ilmenite-type MnTiO3: calculated and measured properties

Density. Experiment gives 4.54 g/cm³ (298 K) and 4.605 g/cm³ (pyrophanite, ilmenite type, 298 K, X-ray diffraction). Calculations give 4.7 g/cm³ with r2SCAN+rVV10, 4.63 g/cm³ with HSE06, 4.739 g/cm³ with GGA-PBEsol, 4.63 g/cm³ with r2SCAN+U+rVV10, 4.66 g/cm³ with r²SCAN, 4.68 g/cm³ with r2SCAN0, 4.579 g/cm³ with GGA-PBE, 4.66 g/cm³ with r2SCANh and 4.59 g/cm³ with r2SCAN+U.

Heat capacity at 300 K. Experiment gives 99.82 J/(mol K) (heat capacity, 298 K), 99.85 J/(mol K) (heat capacity, 298.15 K, evaluated compilation) and 99.8 J/(mol K) (heat capacity, 298 K). Calculations give 98 J/(K mol MnTiO3) with r2SCAN, quasi-harmonic to first order, at constant pressure, with the electrons' part, if any, 97.5 J/(K mol MnTiO3) with r2SCAN+U, quasi-harmonic to first order, at constant pressure, with the electrons' part, if any and 97.5 J/(K mol MnTiO3) with r2SCAN+U.

Static dielectric constant. Experiment gives 20.4 (ceramic, microwave frequency). Calculations give 21.2 with r2SCAN+U, with HSE06's ε∞ and 23.2 with PBEsol+U.

Lattice constant c. In the lab it is 14.283 Å (diffraction) and 14.18 Å (pyrophanite, ilmenite type, 298 K, X-ray diffraction). Calculations give 14.22 Å with r²SCAN, 14.23 Å with r2SCAN0, 14.29 Å with HSE06, 14.19 Å with revTPSS, 14.29 Å with PBE0, 14.56 Å with vdW-DF2, 14.44 Å with B3LYP, 14.16 Å with r2SCAN+D4, 14.32 Å with rVV10, 13.88 Å with LDA, 14.17 Å with optB86b-vdW, 14.33 Å with GGA-PBE, 14.09 Å with GGA-PBEsol and 14.29 Å with r2SCAN+U.

Highest zone-center phonon (calculated without LO-TO splitting). In the lab it is 684 cm⁻¹ (ilmenite, ceramic, 300 K, Raman spectroscopy). Calculations give 702 cm⁻¹ with PBE0, 628 cm⁻¹ with optB88-vdW, 676 cm⁻¹ with r2SCAN+U, harmonic, 654 cm⁻¹ with MS2, 630 cm⁻¹ with optB86b-vdW, 700 cm⁻¹ with HSE06, 659 cm⁻¹ with PBE+U, 627 cm⁻¹ with LDA, 629 cm⁻¹ with GGA-PBEsol, 642.6 cm⁻¹ with MACE-MPA-0 (machine-learned potential), 667 cm⁻¹ with r²SCAN, 668 cm⁻¹ with SCAN, 625 cm⁻¹ with GGA-PBE and 652 cm⁻¹ with PET-OMat, harmonic, on a structure that the potential relaxed and DFT didn't.

Formation energy. In the lab it is -1355.6 kJ/mol, or -2.81 eV/atom (formation enthalpy, 298 K) and -1350.7 kJ/mol, or -2.7998 eV/atom (formation enthalpy, pyrophanite, 298 K). Calculations give -2.827 eV/atom with r²SCAN, -2.406 eV/atom with GGA-PBE, -2.887 eV/atom with r2SCAN+D4, -2.608 eV/atom with LDA, -2.29 eV/atom with revPBE, -2.542 eV/atom with BLYP, -2.769 eV/atom with PBE0, -2.75 eV/atom with HSE06, -2.877 eV/atom with r2SCAN+rVV10, -2.891 eV/atom with B3LYP, -2.453 eV/atom with GGA-PBEsol, -2.591 eV/atom with optB86b-vdW, -2.827 eV/atom with PET-OMATPES (a learned potential that was trained on r2SCAN), at its own relaxed structure and not DFT's and -2.897 eV/atom with LAK.